Compound & Space group & Case & experiment & Functional & Coefficient of the T-linear term in the electronic heat capacity [mJ/(mol K²)] \\
\hline
Ir₇Rh & Fm3̄m & - & - & PBEsol+DMFT & 21.072 \\
BaSrNiBiO₆ & I4̄m2 & - & - & PBEsol+DMFT & 4.00 \\
CoTe & P6₃/mmc & - & - & PBEsol+DMFT & 6.288 \\
MAX-phase Ti₂GaC & - & - & - & PBEsol+DMFT & 3.636 \\
CoTe₂ & C2/m & - & CoTe2 (Pnnm): Sommerfeld coefficient 12.45 mJ/(mol K²) (below 7 K, from the heat capacity, on a single crystal) & PBEsol+DMFT & 3.987 \\
Ni₅Cu & P4/mmm & - & - & PBEsol+DMFT & 109.86 \\
Ti₃Ru₂Rh & P4/mmm & - & - & PBEsol+DMFT & 9.390 \\
HfMgTi2Sb2 & I4mm & on the lattice of HfMgTi2Bi2 & - & PBEsol+DMFT & 10.728 \\
WV₂TaC₄ & R3m & - & - & PBEsol+DMFT & 8.152 \\
Rh₃PtCu₄ & P2/m & - & - & PBEsol+DMFT & 18.672 \\
MAB phase Mo₂AlB₂ & - & - & - & PBEsol+DMFT & 5.130 \\
Ni₅In₂Pb & I4/mmm & - & - & PBEsol+DMFT & 20.672 \\
NiSnP & F4̄3m & - & - & PBEsol+DMFT & 5.172 \\
BaSrTaNbO₆ & F4̄3m & - & - & PBEsol+DMFT & 8.57 \\
Co3Si & P63/mmc & +2.4% uniaxial strain along [0001] & - & PBEsol+DMFT & 20.256 \\
Co₄PtNi & P6/mmm & - & - & PBEsol+DMFT & 161.52 \\